Calculations on Ta₂Cr [Cmcm, no. 63] with r²SCAN yield a ΔE_hull of 93 meV/atom, a cohesion energy of 6.38 eV atom⁻¹, a DOS at EF of 0.89 per eV per atom, a bare electronic specific heat coefficient γ of 6.27 mJ/(mol K²), a calculated density of 14.47 g/cc and a formation energy E_f calculated with spin–orbit coupling (SOC) of 0.077 eV atom⁻¹.

With PBEsol+DMFT, we obtain for LaNiSb₂ [P4/nmm, no. 129] a Sommerfeld coefficient γ of 7.040 mJ/(mol K²).

Calculations on U₂PuN₃ [Immm, no. 71] with r²SCAN yield a ΔE_hull of 10 meV/atom, a cohesion energy of 6.30 eV atom⁻¹, a DOS at EF of 0.63 per eV per atom, a bare electronic specific heat coefficient γ of 8.94 mJ/(mol K²), a calculated density of 14.19 g/cc and a formation energy E_f calculated with spin–orbit coupling (SOC) of -1.588 eV atom⁻¹.

Calculations on RhF3 [R-3c] with PET-OMAD-S (machine-learned potential) yield an average linear CTE at 300 K of 13.66 10⁻⁶/K, a Grüneisen coefficient at a temperature of 300 K of 0.880, a Cp(300 K) of 80.56 J/(mol K) and a third-law entropy at 298.15 K of 82.04 J/(mol K).

With PBEsol+DMFT, we obtain for TiRe₂S₄Se₂ [P3m1, no. 156] (under 4 GPa) a Sommerfeld coefficient γ of 18.171 mJ/(mol K²).

With PBEsol+DMFT, we obtain for Sc2CoIn [Cmmm] a Sommerfeld coefficient γ of 8.968 mJ/(mol K²).

With r²SCAN, we obtain for MgRh₂Zn₂Ga₂ [R3̄m, no. 166] a ΔE_hull of 63 meV/atom, a cohesion energy of 3.50 eV atom⁻¹, a DOS at EF of 0.43 per eV per atom, a bare electronic specific heat coefficient γ of 7.07 mJ/(mol K²) and a calculated density of 7.95 g/cc.

With r²SCAN, we obtain for Sr₂Ir₄InSb₃ [P4̄m2, no. 115] a ΔE_hull of 27 meV/atom, a cohesion energy of 4.77 eV atom⁻¹, a DOS at EF of 0.48 per eV per atom, a bare electronic specific heat coefficient γ of 11.3 mJ/(mol K²), a calculated density of 10.8 g/cc and a formation energy E_f calculated with spin–orbit coupling (SOC) of -0.543 eV atom⁻¹.

Calculations on Hf₃Se₂ [I4/mmm, no. 139] with r2SCAN+D4, harmonic, at constant volume yield a r²SCAN-calculated harmonic lattice heat capacity Cv at 298 K of 119.5 J/(mol K).

Calculations on Pt₆Cu₅Si [Cmmm, no. 65] with r²SCAN yield a ΔE_hull of 11 meV/atom, a cohesion energy of 5.17 eV atom⁻¹, a DOS at EF of 0.34 per eV per atom, a bare electronic specific heat coefficient γ of 9.7 mJ/(mol K²), a calculated density of 15.64 g/cc and a formation energy E_f calculated with spin–orbit coupling (SOC) of -0.297 eV atom⁻¹.

Calculations on Sr₄AgTi₃O₁₂ [Im3̄m, no. 229] with r²SCAN yield a ΔE_hull of 82 meV/atom, a cohesion energy of 5.77 eV atom⁻¹, a DOS at EF of 0.15 per eV per atom, a bare electronic specific heat coefficient γ of 7.0 mJ/(mol K²) and a calculated density of 5.40 g/cc.

Calculations on RuPt₂ [Cmcm, no. 63] with r²SCAN yield a ΔE_hull of 43 meV/atom, a cohesion energy of 5.87 eV atom⁻¹, a DOS at EF of 1.14 per eV per atom, a bare electronic specific heat coefficient γ of 8.07 mJ/(mol K²), a calculated density of 18.45 g/cc and a formation energy E_f calculated with spin–orbit coupling (SOC) of 0.018 eV atom⁻¹.

Calculations on HfTaNb2C2 [P3m1] (on the lattice of TiTaNb2C2) with PBEsol+DMFT yield a Sommerfeld coefficient γ of 8.802 mJ/(mol K²).

Calculations on Sc₇SbS₅ [Cmcm, no. 63] with r²SCAN yield a ΔE_hull of 17 meV/atom, a cohesion energy of 5.32 eV atom⁻¹, a DOS at EF of 0.64 per eV per atom, a bare electronic specific heat coefficient γ of 19.8 mJ/(mol K²), a calculated density of 4.00 g/cc and a formation energy E_f calculated with spin–orbit coupling (SOC) of -1.824 eV atom⁻¹.

With r2SCAN+rVV10, we obtain for Ca3LaSe4 [Cmmm] a ΔE_hull of 43 meV/atom, a cohesion energy of 4.99 eV atom⁻¹, a DOS at EF of 0.26 per eV per atom, a bare electronic specific heat coefficient γ of 4.88 mJ/(mol K²) and a calculated density of 4.53 g/cc.

Calculations on RhCo7 [Fm-3m] (+4.5% biaxial strain in the (001) plane) with PBEsol+DMFT yield a Sommerfeld coefficient γ of 138.88 mJ/(mol K²).

Calculations on IrAu₄Zn₅ [P4/mmm, no. 123] with r²SCAN yield a ΔE_hull of 12 meV/atom, a cohesion energy of 3.04 eV atom⁻¹, a DOS at EF of 0.24 per eV per atom, a bare electronic specific heat coefficient γ of 5.6 mJ/(mol K²), a calculated density of 14.3 g/cc and a formation energy E_f calculated with spin–orbit coupling (SOC) of -0.229 eV atom⁻¹.

With r²SCAN, we obtain for ScRh₂Sb [Fm3̄m, no. 225] a ΔE_hull of 66 meV/atom, a cohesion energy of 5.19 eV atom⁻¹, a DOS at EF of 0.92 per eV per atom, a bare electronic specific heat coefficient γ of 8.68 mJ/(mol K²), a calculated density of 9.36 g/cc and a formation energy E_f calculated with spin–orbit coupling (SOC) of -0.818 eV atom⁻¹.

With PBEsol+DMFT, we obtain for Gd₂CoAl₄Si₂ [I4/mmm, no. 139] (+4.5% [110]/[001] shear strain) a Sommerfeld coefficient γ of 5.724 mJ/(mol K²).

Calculations on V₃WRu₂ [P4/mmm, no. 123] with r²SCAN yield a ΔE_hull of 29 meV/atom, a cohesion energy of 6.03 eV atom⁻¹, a DOS at EF of 0.73 per eV per atom, a bare electronic specific heat coefficient γ of 10.26 mJ/(mol K²), a calculated density of 10.86 g/cc and a formation energy E_f calculated with spin–orbit coupling (SOC) of -0.266 eV atom⁻¹.

With r²SCAN, we obtain for Ba3Pt7Al2 [R-3m] a ΔE_hull of 1 meV/atom, a cohesion energy of 5.38 eV atom⁻¹, a DOS at EF of 0.37 per eV per atom, a bare electronic specific heat coefficient γ of 10.4 mJ/(mol K²), a calculated density of 12.44 g/cc and a formation energy E_f calculated with spin–orbit coupling (SOC) of -0.920 eV atom⁻¹.

Calculations on cubic CuTi₂S₄ with r²SCAN yield a ΔE_hull of 0.0 meV/atom, a cohesion energy of 4.94 eV atom⁻¹, a DOS at EF of 0.46 per eV per atom, a bare electronic specific heat coefficient γ of 7.56 mJ/(mol K²) and a calculated density of 3.84 g/cc. Experimentally, it has a Sommerfeld coefficient of 23.87 mJ/(mol K²) (below 10 K, by relaxation calorimetry, on a polycrystal).

With r²SCAN, we obtain for Ca₂Mn₂O₂SeS [Cm, no. 8] a constant-volume heat capacity at 50 K of 41.6 J/(mol K), a constant-volume heat capacity at 100 K of 98.4 J/(mol K), a constant-volume heat capacity at 200 K of 154.4 J/(mol K), a constant-volume heat capacity at 298 K of 175.2 J/(mol K), a constant-volume heat capacity at 600 K of 192.8 J/(mol K) and a constant-volume heat capacity at 1000 K of 196.8 J/(mol K).

With PBEsol+DMFT at 600 K with a fixed double counting, we obtain for Ti₂In₂N [P6₃/mmc, no. 194] (double counting: fixed, bands: pbesol, kelvin: 600) a proportion of states on the magnetic ions at the poorer edge of the DMFT band gap, defined as 0 if the gap is absent or set by a broad band of 0.00 % and an electronic heat capacity coefficient by DMFT of 8.15 mJ/(mol K²).